DFT results

At the r²SCAN level, cubic gallium mononitride shows a vibrational Helmholtz energy A_vib at 50 K of 78 meV atom⁻¹, a vibrational Helmholtz energy A_vib at 100 K of 77 meV atom⁻¹, a vibrational Helmholtz energy A_vib at 200 K of 71 meV atom⁻¹, a vibrational Helmholtz energy A_vib at 298 K of 57 meV atom⁻¹, a vibrational Helmholtz energy A_vib at 600 K of -16 meV atom⁻¹ and a vibrational Helmholtz energy A_vib at 1000 K of -168 meV atom⁻¹.

At the r²SCAN level, tetragonal BaSrGe (No. 129) shows a mean atomic volume of 38 Å³ per atom.

In the lab, KHF2 (I4/mcm) shows a volume of 13.68 Å³/atom (diffraction). At the PBE+D3 level, α-potassium acid fluoride shows a mean atomic volume of 14 Å³ per atom.

According to r²SCAN, hexagonal Sc₂CrRu₃ (No. 194) has a Fermi-level density of states of 0.85 per eV per atom.

At the r²SCAN + SOC level, conduction electrons in trigonal SrAg₂Se₂ (No. 164) shows a thermoelectric power (TEP) at 300 K with doping of 1e+18 per cubic centimetre of -247 uV/K, a thermoelectric power (TEP) at 300 K with doping of 1e+19 per cubic centimetre of -91 uV/K and a thermoelectric power (TEP) at 300 K with doping of 1e+20 per cubic centimetre of -26 uV/K.

At the r²SCAN level, the (111) facet of tetragonal Pt₄Si (No. 129) shows an E_vac − E_F of 5.2 eV.

According to HSE06 + SOC, delafossite AgInO2 (R-3m) has an intrinsic conductivity per unit relaxation time (σ/τ) at T = 900 K of 0.00073 ×10¹⁸ per Ω m s.

According to r²SCAN+U+rVV10, monoclinic TlCdCoCl₅ (No. 15) has an n-type DOS effective mass of 6.3 m0, a CB effective density of states at 300 K of 3.9e+20 cm⁻³, a separation between the lowest conduction band and the next one of the same spin of 0.00 eV, a hole effective mass of 2.5 m0, a density of states effective mass of holes of 2.1 m0 and a 300 K effective density of valence-band states N_V of 7.8e+19 cm⁻³.

According to r²SCAN, rhombohedral RbBa₃TaO₆ (No. 167) has a bulk modulus of 73 GPa.

According to r²SCAN, tetragonal Cu₂MnSb (No. 123) has a ⟨V_Bader⟩(Cu) of 13.5 Å^3, a ⟨V_Bader⟩(Mn) of 12.2 Å^3 and a ⟨V_Bader⟩(Sb) of 21.5 Å^3.

When CuBS2 (I-42d) is measured, the optical gap is 3.61 eV (at an unstated temperature, by diffuse reflectance, on a powder). According to HSE, chalcopyrite CuBS₂ has a calculated smallest direct gap of 2.74 eV.

According to r²SCAN+rVV10, tetragonal HfPSe (No. 129) has a reflectance at a wavelength of 450 nm of 34 %, a reflectance at a wavelength of 550 nm of 31 %, a reflectance at a wavelength of 633 nm of 34 % and a reflectance at a wavelength of 650 nm of 35 %.

At the r²SCAN + SOC level, valence-band holes in monoclinic AuInS (No. 14) (remark: The undoped crystal's own electrons and holes change the coefficient by 10 μV/K or more up to 10¹⁸ per cm³ at 900 K, and the second set's often at heavier doping and lower temperature too. Those values hang on the gap, and on giving electrons and holes the same relaxation time. r2SCAN usually makes a gap too narrow. HSE06 gives these bands a gap of 1.37 eV) shows a thermoelectric power (TEP) at 600 K with doping of 1e+18 per cubic centimetre of 635 uV/K, a thermoelectric power (TEP) at 600 K with doping of 1e+19 per cubic centimetre of 438 uV/K, a thermoelectric power (TEP) at 600 K with doping of 1e+20 per cubic centimetre of 252 uV/K and a thermoelectric power (TEP) at 600 K with doping of 1e+21 per cubic centimetre of 101 uV/K.

At the r²SCAN with HSE06 band edges level, fluorine incorporated on the selenium sublattice (FSe) in tetragonal Zn₅TeSe₄ (No. 119) (Wyckoff 4f, x = 0, y = 0.5, z = 0.05) shows a (+/-) thermodynamic transition level above the valence band edge of 1.61 eV and a (+/-) thermodynamic transition level below the conduction band edge of 0.46 eV.

According to r²SCAN + SOC, valence-band holes in monoclinic CaScO(AsO₄) (No. 15) has a thermoelectric power (TEP) at 900 K with doping of 1e+18 per cubic centimetre of 795 uV/K, a thermoelectric power (TEP) at 900 K with doping of 1e+19 per cubic centimetre of 596 uV/K, a thermoelectric power (TEP) at 900 K with doping of 1e+20 per cubic centimetre of 398 uV/K and a thermoelectric power (TEP) at 900 K with doping of 1e+21 per cubic centimetre of 199 uV/K.

At the r²SCAN level, a carbon–gallium defect pair (CSi–GaSi) in 4H-carborundum (No. 186) shows an E(d = 4.36 Å) − E(nearest pair) for q = -1 (lowest found) of 0.06 eV.

At the r²SCAN + SOC level, conduction electrons in tetragonal Cu₂InGaTe₄ (No. 121) (remark: The undoped crystal's own electrons and holes change the coefficient by 10 μV/K or more up to 10¹⁸ per cm³ at 300 K, up to 10¹⁹ at 600 K and up to 10¹⁹ at 900 K, and the second set's often at heavier doping and lower temperature too. Those values hang on the gap, and on giving electrons and holes the same relaxation time. r2SCAN usually makes a gap too narrow. HSE06 gives these bands a gap of 0.62 eV) shows a thermoelectric power (TEP) at 600 K with doping of 1e+18 per cubic centimetre of -122 uV/K, a thermoelectric power (TEP) at 600 K with doping of 1e+19 per cubic centimetre of -189 uV/K and a thermoelectric power (TEP) at 600 K with doping of 1e+20 per cubic centimetre of -95 uV/K.

At the r²SCAN level, tetragonal Pt₂Pd₁₀AsP (No. 139) shows a mean atomic volume of 15 Å³ per atom.

According to r²SCAN+rVV10, monoclinic Sr₃P₂F (No. 15) has an electron mass 14° off the [101] direction of 0.60 m0, an electron effective mass along a direction 28° from [100] of 2.4 m0 and an electron m* (∥ b) of 36 m0.

According to r²SCAN with HSE06 band edges, the GaN(0001̄)/HfW₂ interface (remark: this method failed its lab check) has an electron Schottky barrier of 0.83 eV and a hole Schottky barrier of 2.32 eV.

When C12H8AgN5O3 (C2) at ambient pressure is measured, the volume is 11.46 Å³/atom (293 K, diffraction). According to HSE06+D3(BJ), monoclinic C₁₂H₈AgN₅O₃ (No. 5) (under 3 GPa) has a mean atomic volume of 9 Å³ per atom.

According to r²SCAN, orthorhombic Y₂TeS₂ (No. 71) has an E_f of -2.2 eV per atom.

According to r²SCAN, orthorhombic Ta₂Mn₂Fe₂Si₅ (No. 72) has a bulk modulus of 175 GPa.

At the r²SCAN level, cubic Mg₂Pd₆B (No. 225) shows a V_zz at the Mg nucleus of 0.00 ×10²¹ V/m², a V_zz at the Pd nucleus of -3.37 ×10²¹ V/m², an EFG asymmetry parameter η at the Pd site of 0.00, an absolute value of the nuclear quadrupole coupling constant of palladium of 53.8 MHz, a highest nuclear quadrupole resonance frequency of palladium of 16.2 MHz and a V_zz at the B nucleus of 0.00 ×10²¹ V/m².

At the r²SCAN level, hexagonal HfMn₆Ge₆ (No. 191) shows a modulus of elasticity in shear of 103 GPa and a Young's modulus of 251 GPa.

According to r²SCAN+rVV10, rhombohedral YScSbSe (No. 160) has a magnetic moment per atom of 0.2 μ_B/atom.

According to PBEsol+DMFT, orthorhombic HMnOI (No. 26) (-3% biaxial strain parallel to (010)) has a largest long-lived d-shell local moment in the paramagnetic state of 4.877 μ_B and a maximum equal-time d-shell moment of 4.889 μ_B.

At the r²SCAN+rVV10 level, Ba7SbS5 (Cmcm) shows a mean atomic volume of 36 Å³ per atom.

At the r²SCAN+U level, Fe2TiO5 (P1) shows an absolute difference between majority- and minority-spin VBM energies of 0.06 eV and an energy of the other spin channel's band edge above the conduction band minimum of 0.26 eV.

Experiment gives NdGaO3 (Pnma) a band gap of 3.8 eV (single crystal). According to HSE, orthorhombic neodymium gallium oxide (No. 62) (remark: 4f levels left out) has a calculated energy gap of 5.6 eV.

At the r²SCAN+rVV10 level, C16H13N3O5 (P21) shows a ⟨V_Bader⟩(C) of 9.8 Å^3, a ⟨V_Bader⟩(H) of 6.0 Å^3, a ⟨V_Bader⟩(O) of 16.2 Å^3 and a ⟨V_Bader⟩(N) of 8.0 Å^3.

At the r²SCAN+rVV10 level, a neutral chromium monovacancy (VCr) in rhombohedral chromium germanium tritelluride (No. 148) (Cr-rich) (remark: ends as Te on Cr's site beside a vacancy of Te) shows an energy of formation of 3.1 eV.